First-principles data

Within revPBE, rock-salt hafnium mononitride is found to have a theoretical bandgap energy of 0.00 eV. When HfN (Fm-3m) is measured, the band gap is 0 eV (a metal, no gap). cubic tungstic oxide was studied in GGA-PBEsol (remark: doubtful: it includes the strain energy of another functional's geometry), where its relative energy E$_{rel}$ (reference: P4/nmm structure) equals 21.65 meV per atom. Within optB86b-vdW, Al$_3$PS$_3$ (space group Cm, No. 8) is found to have a net magnetic moment μ of 0.00 Bohr magnetons per atom. Within r²SCAN, NiGeSe (space group Pmn21) is found to have a density of 6.97 g/cm^3, an atomization energy per atom of 4.00 eV per atom and a D(E$_F$) of 0.252 per eV per atom. Li5Sb4 (space group Immm) was studied in r2SCAN+rVV10, where its width of the photon-energy interval showing hyperbolic behaviour equals 1.93 eV, its C* value in CIELAB colour space equals 2, its L* equals 81, its a* value equals -1, its yellowness (b*) equals -2 and its smallest principal plasma frequency ħω_p equals 3.54 eV. SnTa$_2$MoS$_6$ (space group P$\bar{6}$m2, No. 187) was studied in DFT-LDA, where its formation enthalpy equals -1.03 eV per atom. Within r2SCAN+rVV10, KNaSeS$_2$ (space group Cmc2$_1$, No. 36) is found to have a theoretical E$_g$ (direct) of 1.54 eV. trigonal NdC4SeI (space group P-3m1, #164) was studied in r2SCAN+rVV10, where its formation enthalpy equals -0.81 eV per atom. HfNbSi (space group Pnma, No. 62) was studied in GGA-PBEsol, where its net magnetic moment μ equals 0.00 Bohr magnetons per atom. A (110) slab of TaTiC$_2$ (space group P4/mmm, No. 123) (thickness t = 4.4 Å) was studied in GGA-PBEsol, where its average nearest-neighbor distance ⟨d$_{NN}$⟩ equals 2.134 Å, its height difference between the highest and lowest nuclei in the film equals 2.260 Å and its minimum nearest-neighbour distance equals 2.124 Å. Ge$_5$Si (space group P3m1, No. 156) (+0.75% biaxial strain parallel to (11$\bar{2}$0)) was studied in PET-OMAD-S (machine-learned potential), where its E$_{strain}$ equals 1.185 meV per atom and its mean in-plane stress (negative in compression) equals 1.101 GPa. Within r²SCAN, Ca$_4$Bi$_3$Sb (space group Pm$\bar{3}$m, No. 221) (wavelength: 550, thickness: 10) is found to have a smallest principal plasma frequency ħω_p of 3.64 eV, a spectral width of the transparent region above the lowest plasmon frequency of 0.00 eV, a reflectance at 550 nm of 21 %, a negative of the ratio of the real to the imaginary part of the permittivity at 550 nm of 0.00, a L* of 61 and an a* value of 30. Within GGA-PBE, InGaSb$_2$ (space group P4/mmm, No. 123) is found to have a wavenumber of the lowest-lying optical phonon at the Brillouin zone centre (negative if imaginary) of -108.7 cm-1. YPaO$_4$ (space group I4$_1$/amd, No. 141) was studied in HSE, where its theoretical E$_g$ (direct) equals 4.70 eV. rock-salt BaS (space group Fm-3m) (-1.5% biaxial strain in the (111) plane) was studied in GGA-PBEsol (remark: without LO-TO splitting), where its maximum zone-center phonon frequency (no LO-TO splitting) equals 154 cm-1. Measurements on unstrained BaS (Fm-3m) find a highest zone-centre phonon of 150 cm⁻¹ (infrared reflection TO mode). Within r²SCAN, Mg2NiSn (space group P63/mmc) is found to have a net magnetic moment μ of 0.00 Bohr magnetons per atom. Zn$_3$SeTe$_2$ (space group Imm2, No. 44) was studied in GGA-PBEsol (remark: without LO-TO splitting), where its maximum zone-center phonon frequency (no LO-TO splitting) equals 215 cm-1. Within r2SCAN+rVV10, Y$_3$Rh$_7$Si$_2$ (space group R$\bar{3}$m, No. 166) is found to have a max. plasma freq. of 3.12 eV and a plasma frequency ratio (largest/intermediate) of 1.4. Within PBE+D3(BJ), a neutral vacant N site (site 1 of 8) in GeSi$_5$N$_8$ (space group Pm, No. 6) (supercell of 28 atoms) is found to have a maximum spin magnetic moment on a single atom of 0.209 μ_B. Within r²SCAN, uranyl metavanadate (UV$_2$O$_8$) (space group C2/m, No. 12) is found to have a volume of 12.9 Å³/atom. When UV2O8 (Pnma) is measured, the volume is 15.90 Å³/atom (diffraction). Within GGA-PBEsol, RhO2 (space group P42/mnm) (at 1.5 GPa) is found to have a volume of 10.2 Å³/atom. VWCS (space group R3m, No. 160) was studied in PET-MAD-S 1.6 (machine-learned potential), where its wavenumber of the lowest-lying optical phonon at the Brillouin zone centre (negative if imaginary) equals 174.7 cm-1. Within HSE, GdIrH6 (space group F-43m) is found to have a theoretical E$_g$ (direct) of 4.67 eV and a density of 7.11 g/cm^3. NiMoN$_2$ (space group P6$_3$/mmc, No. 194) was studied in HSE, where its theoretical bandgap energy equals 0.51 eV. CuAt (space group F-43m) was studied in r2SCAN+rVV10, where its theoretical bandgap energy equals 0.44 eV. Within r²SCAN, ZrCoSi (space group Pnma, No. 62) (remark: the magnetic order is undecided) is found to have a net magnetic moment μ of 0.27 Bohr magnetons per atom. SrNi$_2$Ge$_2$ (space group I4/mmm, No. 139) (+1% axial strain in the [001] direction) was studied in PET-OMat-S (machine-learned potential), where its volume equals 18.2 Å³/atom. Within r²SCAN, KLuS2 (space group R-3m) (+1.5% biaxial strain in the (10-10) plane) is found to have a static dielectric constant κ of 11.3. IrCo$_2$Ag (space group P3m1, No. 156) was studied in revPBE, where its net magnetic moment μ equals 0.93 Bohr magnetons per atom. omeiite (OsAs$_2$) was studied in HSEsol, where its theoretical bandgap energy equals 1.30 eV. When OsAs2 (Pnnm) is measured, the optical gap is 0.9 eV (300 K, direct). BaCaTi$_2$O$_6$ (space group R3m, No. 160) (at the lattice parameters of BaSrTi$_2$O$_6$) was studied in r2SCAN0, where its theoretical bandgap energy equals 4.85 eV. BaLuPt$_2$ (space group P2$_1$/m, No. 11) was studied in r²SCAN, where its theoretical bandgap energy equals 0.00 eV.